Computed values

r²SCAN run on MnZrO₃ (R3̄) finished: bulk modulus = 157 GPa
r²SCAN run on Y6SbAs2P3 (C2/m) finished: ħω_p = 1.74 eV, √⟨v_F²⟩ = 5.50 ×10⁵ m/s, interconnect figure of merit ρλ = 93.3 ×10⁻¹⁶ Ω m², smallest principal plasma frequency = 1.64 eV, largest principal plasma frequency = 1.87 eV, product of bulk resistivity and mean free path (ρ0λ) along the optimal axis = 77.8 ×10⁻¹⁶ Ω m²
r²SCAN run on SrAlGeH (P3m1) (remark: signs depend on the cell's orientation) finished: linear electrooptic coefficient r33 (ionic term) = 0.83 pm/V, linear electrooptic coefficient r51 (ionic term) = 0.82 pm/V, linear electrooptic coefficient r13 (ionic term) = 0.75 pm/V, linear electrooptic coefficient r22 (ionic term) = 0.61 pm/V
HSE06 run on Li₂FeGaO₄ (P2/m) finished: largest sphere-integrated Fe moment magnitude = 4.04 Bohr magnetons, largest sphere-integrated O moment magnitude = 0.21 Bohr magnetons
r²SCAN run on La₂Cr₂Ge₂N (C2/m) finished: Néel temperature = 922 K, TMF = 1360 K, magnon bandwidth W = 298 meV, maximum magnon velocity v_max = 81 km/s
r²SCAN run on Sc₃Au₄Zn₂ (C2/m) finished: Au–Zn nearest-neighbor distance = 2.62 Å, Sc–Au nearest-neighbor distance = 2.81 Å
r²SCAN run on Ba₃NF₃ (Pm3̄m) finished: hole effective mass (harmonic mean over directions) = 0.481 m_0
r²SCAN run on Mg₂NiIr₃Si₄ (P4̄m2) finished: Ni 3d PDOS at EF (states/eV/Ni atom) = 0.34, Ir 5d PDOS at EF (states/eV/Ir atom) = 0.39, Si 3p PDOS at EF (states/eV/Si atom) = 0.35
r²SCAN+rVV10 run on PdPtSe₄ (C2/m) finished: interband imaginary permittivity ε″ at 0.5 eV = 31, interband imaginary permittivity ε″ at 0.75 eV = 28, interband imaginary permittivity ε″ at 1 eV = 40, interband imaginary permittivity ε″ at 1.25 eV = 38, interband imaginary permittivity ε″ at 1.5 eV = 27, interband imaginary permittivity ε″ at 2 eV = 25
r²SCAN+U+rVV10 run on 2H-YCuO₂ finished: shear modulus μ = 35 GPa, Young's modulus of elasticity = 96 GPa
rev-vdW-DF2 run on HgGaBr₄ (P1̄) finished: V/N = 31 Å³/atom
r²SCAN+U run on BaYFe4O7 (P21) finished: stiffness matrix element C44 = 44.0 GPa, stiffness matrix element C55 = 33.8 GPa, stiffness matrix element C66 = 45.8 GPa, stiffness matrix element C15 = -7.0 GPa, stiffness matrix element C25 = -1.5 GPa, stiffness matrix element C35 = 2.8 GPa
r²SCAN run on HfFe₄B₂ (P4₂/mnm) finished: real relative permittivity (n² − k²) at 633 nm = -3.3, imaginary permittivity ε″ at 633 nm = 21
r²SCAN0 run on HgSc₂Se₂Te₂ (C2), under biaxial strain of +3% in the (001) plane, other dimensions fixed finished: calculated energy gap = 2.6 eV
r²SCAN run on Co₂PdSn₄ (R3̄m) finished: Co 3d PDOS at EF (states/eV/Co atom) = 0.99, Pd 4d PDOS at EF (states/eV/Pd atom) = 0.23, Sn 5s PDOS at EF (states/eV/Sn atom) = 0.043, Sn 5p PDOS at EF (states/eV/Sn atom) = 0.29
r²SCAN+rVV10 run on orthorhombic Sb₂S₃(100) with a chalcopyrite AgAlTe₂(101) overlayer finished: interface separation energy = 0.179 J/m2, shortest nearest-neighbour distance across the interface = 2.62 Å, interface dipole potential step ΔV = 0.351 eV
r²SCAN run on Ca₃Pt₈Sb (R3m) finished: ρλ along the worst axis = 28.2 ×10⁻¹⁶ Ω m²
r²SCAN shifted to the HSE06 gap run on PaPuGe₂O₈ (I4̄m2) finished: refractive index perpendicular to the c axis at 589 nm = 2.34, RI at 589 nm (along c) = 2.48
r²SCAN with HSE06 band edges run on Ga3AlP4 (P-43m), O on P's site, in the growth that favours it most finished: formation energy (EF = Eg/2) = 3.39 eV
Stillinger-Weber (force field) run on ordered Zn₀.₆Hg₀.₄Se₀.₄Te₀.₆ (Cm) finished: V/N = 28 Å³/atom
HSE06 with spin–orbit coupling run on alpha-tin monoxide (P4/nmm) finished: smallest principal electron effective mass = 0.25 m_0, maximum electron effective mass m*e,max over all directions = 0.41 m_0, density of states effective mass for electrons = 0.48 m_0, 300 K effective density of conduction-band states NC = 8.5e+18 per cm³, mh* = 1.3 m_0, hole effective mass along the lightest direction = 0.73 m_0
r²SCAN run on CaLa₈Hf₁₅Ir₁₆ (P4̄m2) finished: net magnetic moment μ = 0.0 μB/atom
r²SCAN+U run on CuV5O12 (C2) finished: onset of opposite-spin states below the top of the valence band = 0.17 eV, energy of the other spin channel's band edge above the conduction band minimum = 0.48 eV
r²SCAN run on Mn₃Ir (P6₃/mmc) finished: ρλ along the worst axis = 21.1 ×10⁻¹⁶ Ω m², degree of transport spin polarisation = -43 %
r²SCAN run on kesterite-type CZTS finished: bulk modulus = 77 GPa [observed: bulk modulus = 74 GPa (ordered kesterite, 300 K, high-pressure powder XRD)]
r²SCAN run on YIr2P (I41/amd) finished: DOS at EF with SOC = 0.40 per eV per atom, atomisation energy per atom including spin-orbit effects = 6.14 eV/atom
r²SCAN run on CaAuZnGa₂ (Imm2) (remark: metallic, and in good metals electrons carry most of the heat) finished: bulk modulus divided by modulus of rigidity = 2.74, P-wave velocity VP = 3.86 km/s, shear sound velocity = 1.91 km/s, mean sound speed = 2.14 km/s, Debye temperature θD = 237 K, minimum lattice contribution to the thermal conductivity = 0.59 W/(m·K)
r²SCAN run on Hf₃Ru₂Cu (P4/mmm) finished: ΔHf = -0.6 eV/atom
r²SCAN+rVV10 run on K₅AsS₄F₂ (Amm2) finished: energy above the convex hull = 68 meV/atom, cohesive energy Ec = 3.44 eV/atom, calculated density = 2.22 g/cc
r²SCAN+U and HSE06 run on blödite-type Na₂Mn(SO₄)₂·4H₂O finished: electronic dielectric constant = 2.25, ε0 − ε∞ = 3.82, index of refraction = 1.50, Δn = 0.007, sub-gap reflectivity R = 0.040, optical polarizability = 17.7 Å³ per formula unit
HISS run on YLF (YLF), single point on the r2SCAN geometry finished: calculated energy gap = 11.5 eV [observed: band gap = 10.0 eV (scheelite)]
r²SCAN+rVV10 run on Nb₂O₅-doped HfO₂ glass (9.9 mol% Nb₂O₅) (remark: a learned potential made the glass) finished: mass density (ρ) = 8.449 g/cc, Young's modulus of elasticity = 139.046 GPa, average cation coordination number = 6.354, average bond distance = 2.089 Å, formation energy = -3.549 eV/atom